Computed values

With r2SCAN+U, we obtain for orthorhombic MnIn2TeO8 (space group Cmmm, No. 65) a Neel temperature of 5.5 K, a mean field temperature of 15 K and a Curie Weiss temperature of -8.2 K.
Calculations on tetragonal GdBi2O4Br (space group P4/mmm, No. 123) with r2SCAN yield a Neel temperature of 0.50 K, a mean field temperature of 1.8 K, a Curie Weiss temperature of -3.7 K, a magnon bandwidth of 0.14 meV and a fastest magnon speed of 0.049 km/s.
Calculations on monoclinic CaWSbO6 (space group C2/c, No. 15) with r2SCAN+U yield a Neel temperature of 21 K, a mean field temperature of 43 K, a Curie Weiss temperature of -42 K, a magnon bandwidth of 22 meV, a fastest magnon speed of 16 km/s and a slowest magnon speed of 1.4 km/s.
With r2SCAN, we obtain for tetragonal V2Te (space group P4/nmm, No. 129) a Neel temperature of 178 K, a mean field temperature of 280 K, a Curie Weiss temperature of -308 K and a magnon bandwidth of 302 meV.
Calculations on tetragonal Ba2TaVO6 (space group I4/mmm, No. 139) with r2SCAN yield a Neel temperature of 104 K, a mean field temperature of 138 K, a Curie Weiss temperature of -148 K, a magnon bandwidth of 38 meV, a fastest magnon speed of 23 km/s and a slowest magnon speed of 16 km/s.
With r2SCAN, we obtain for cubic SrCaFeNbO6 (space group F-43m, No. 216) a Neel temperature of 70 K, a mean field temperature of 98 K, a Curie Weiss temperature of -174 K, a magnon bandwidth of 14 meV, a fastest magnon speed of 9.9 km/s and a slowest magnon speed of 7.5 km/s.
With r2SCAN, we obtain for CuMnWO6 (space group P42nm) a Neel temperature of 125 K, a mean field temperature of 191 K, a Curie Weiss temperature of -67 K and a fastest magnon speed of 12 km/s.
Calculations on tetragonal TaV2Ga (space group P4/mmm, No. 123) with r2SCAN (remark: The state that began with all its spins parallel has lost its moments, and lies 88 meV per spin above this order in r2SCAN, which is far less than parallel spins do in the model. So its spins don't follow the model, and none of these values can be relied on) yield a Neel temperature of 1840 K, a mean field temperature of 2320 K, a Curie Weiss temperature of -1400 K, a magnon bandwidth of 761 meV and a fastest magnon speed of 200 km/s.
Calculations on HfCoPtZn (space group F-43m) with r2SCAN yield a Neel temperature of 489 K, a mean field temperature of 647 K, a magnon bandwidth of 488 meV and a fastest magnon speed of 83 km/s.
With r2SCAN, we obtain for TaV2Pt (space group Ama2) (remark: With all its spins parallel, the crystal lies 87 meV per spin above this order in r2SCAN, which is far less than in the model. So its spins don't follow the model, and none of these values can be relied on) a Neel temperature of 479 K, a mean field temperature of 886 K, a Curie Weiss temperature of -556 K, a magnon bandwidth of 275 meV and a fastest magnon speed of 66 km/s.
With r2SCAN, we obtain for Sr2Co2O5 (space group C2) a Neel temperature of 443 K, a mean field temperature of 741 K, a Curie Weiss temperature of -820 K, a magnon bandwidth of 107 meV, a fastest magnon speed of 39 km/s and a slowest magnon speed of 23 km/s. When SrCoO2.5 (Ima2) is measured, the Néel temperature is 537 K (by differential scanning calorimetry, on a polycrystal).
Calculations on triclinic NiSeO2 (space group P1, No. 1) with r2SCAN+U yield a Neel temperature of 28 K, a mean field temperature of 110 K, a Curie Weiss temperature of -124 K, a magnon bandwidth of 24 meV, a fastest magnon speed of 8.2 km/s and a slowest magnon speed of 1.9 km/s.